DFT results

SrPdCu2Ga (Imm2); r2SCAN; V/N: 18.7 A^3/atom
IrCu2Al4 (Cmmm), at 4.5 GPa; r2SCAN; V/N: 13.9 A^3/atom
Zr2MgAl (Cmmm); PBEsol; V/N: 19.9 A^3/atom
Cu2MnCl5 (Cm); r2SCAN+U+rVV10; V/N: 22.9 A^3/atom
Zn3S2Se (Pmn2_1); LDA; V/N: 19.7 A^3/atom
ZnAs2 (C2/c); r2SCAN; V/N: 22.6 A^3/atom; vs measured: ZnAs2 (P21/c): volume = 23.29 Å³/atom (diffraction)
Pd8InAl2 (C2/m); PBEsol; V/N: 14.8 A^3/atom
YMg5 (P6/mmm); r2SCAN; V/N: 25.0 A^3/atom
CuCoCl3 (Cmc2_1); r2SCAN+D3(BJ); V/N: 20.9 A^3/atom
sodium niobium oxide (NaNbO3) (Pm-3m); r2SCAN; V/N: 12.3 A^3/atom; vs measured: volume = 12.24 Å³/atom (diffraction)
NiCuSb2 (P-3m1), biaxial ε∥ = -2%, (11-20) plane; rev-vdW-DF2; V/N: 18.7 A^3/atom; vs measured: unstrained NiCuSb2 (P-3m1): volume = 18.26 Å³/atom (diffraction)
Ni2Rh2Pd (Immm); PBEsol; V/N: 12.6 A^3/atom
AuLaO2 (P6_3/mmc); SCAN+rVV10; V/N: 15.6 A^3/atom
CrPt (P4/mmm); PET-OMat-S (machine-learned potential); V/N: 13.5 A^3/atom
Na6MgH8 (Fm-3m); r2SCAN; V/N: 13.8 A^3/atom
modderite (cobalt monoarsenide); r2SCAN; V/N: 13.2 A^3/atom; vs measured: volume = 13.52 Å³/atom (diffraction)